Computed values

CuZr8N8S5 (R3m, No. 160) was studied in DFT (r2SCAN), where its V/N equals 15 Å3/atom. In the lab, KTmS2 (R-3m) shows a volume of 24.92 Å³/atom (293 K, diffraction). KTmS2 (R-3m) was studied in DFT (r2SCAN), where its V/N equals 25 Å3/atom. In the lab, unstrained Ca2SiO4 (P21/c) shows a volume of 12.24 Å³/atom (diffraction). K2NiF4-type Ca2SiO4 (I4/mmm) (+1% biaxial strain in the (100) plane) was studied in BEEF-vdW, where its V/N equals 11 Å3/atom. As measured, UB2 (P6/mmm) has a volume of 11.28 Å³/atom (diffraction). Within PET-OMATPES (a learned potential that was trained on r2SCAN), at its own relaxed structure and not DFT's, uranium diboride (P6/mmm, No. 191) is found to have a V/N of 11 Å3/atom.